Calculated properties

DFT (PBEsol) gives Pb<sub>2</sub>ZnSe<sub>3</sub> [P-3m1] (remark: without LO-TO splitting) a highest phonon wavenumber at q = 0 (without LO–TO splitting) of 160 cm-1.
r2SCAN meta-GGA gives ZnIn2SnP4 [I-4] (remark: without LO-TO splitting) a highest phonon wavenumber at q = 0 (without LO–TO splitting) of 351 cm-1.
Experiment gives BeTe (F-43m) a highest zone-centre phonon of 461 cm⁻¹ (film, Raman scattering). r2SCAN meta-GGA gives BeTe [F-43m] (remark: without LO-TO splitting) a highest phonon wavenumber at q = 0 (without LO–TO splitting) of 456 cm-1.
DFT (PBEsol) predicts that Ga2AsBi [I-42d] (on the lattice of Al2AsBi) (remark: without LO-TO splitting) has a highest phonon wavenumber at q = 0 (without LO–TO splitting) of 242 cm-1.
MACE-MPA-0 (machine-learned potential) predicts that the neodymium copper germanide NdCu2Ge2 [I4/mmm, No. 139] (remark: without LO-TO splitting) has a highest phonon wavenumber at q = 0 (without LO–TO splitting) of 220 cm-1.
r2SCAN+U predicts that InGaVF6 [P312] (remark: without LO-TO splitting) has a highest phonon wavenumber at q = 0 (without LO–TO splitting) of 504 cm-1.
DFT (PBEsol) predicts that V<sub>2</sub>TiSiC<sub>4</sub> [P3m1] (in the TiMo<sub>2</sub>SiC<sub>4</sub> lattice) (remark: without LO-TO splitting) has a highest phonon wavenumber at q = 0 (without LO–TO splitting) of 652 cm-1.
HSE06 hybrid DFT gives GePb<sub>2</sub>Si<sub>2</sub>C<sub>4</sub>Sn [P1] (+1% axial strain along [001] at fixed cross-section) (remark: without LO-TO splitting) a highest phonon wavenumber at q = 0 (without LO–TO splitting) of 734 cm-1.
PET-MAD-S 1.6 (machine-learned potential) gives Mg5BeNiSe8 [Immm] (remark: without LO-TO splitting) a highest phonon wavenumber at q = 0 (without LO–TO splitting) of 379 cm-1.
HSEsol predicts that CuY3N [Pm-3m] (remark: without LO-TO splitting) has a highest phonon wavenumber at q = 0 (without LO–TO splitting) of 378 cm-1.
SevenNet-0 (machine-learned potential) gives CuGdF<sub>6</sub> [R-3m] (remark: without LO-TO splitting) a highest phonon wavenumber at q = 0 (without LO–TO splitting) of 566 cm-1.
GFN1-xTB (tight binding) predicts that W<sub>7</sub>Al [P4/mmm] (remark: without LO-TO splitting) has a highest phonon wavenumber at q = 0 (without LO–TO splitting) of 263 cm-1.
r2SCAN meta-GGA gives Sr<sub>4</sub>Al<sub>6</sub>O<sub>16</sub>S [I-43m] (remark: has imaginary modes; without LO-TO splitting) a highest phonon wavenumber at q = 0 (without LO–TO splitting) of 1124 cm-1.
r2SCAN meta-GGA gives CuNiIrBa [R3m] (+1.6% (0001) biaxial strain, out-of-plane dimension fixed) (remark: without LO-TO splitting) a highest phonon wavenumber at q = 0 (without LO–TO splitting) of 221 cm-1.
r2SCAN meta-GGA predicts that PbSnTeSe [P21/m] (+2.4% shear strain between [100] and [010]) (remark: without LO-TO splitting) has a highest phonon wavenumber at q = 0 (without LO–TO splitting) of 124 cm-1.
Experiment gives unstrained AgInSe2 (I-42d) a highest zone-centre phonon of 219 cm⁻¹ (single crystal, polarised far-infrared reflectivity at room temperature). DFT (PBEsol) predicts that chalcopyrite AgInSe2 [I-42d] (-4.5% uniaxial strain along [110], other dimensions held) (remark: without LO-TO splitting) has a highest phonon wavenumber at q = 0 (without LO–TO splitting) of 218 cm-1.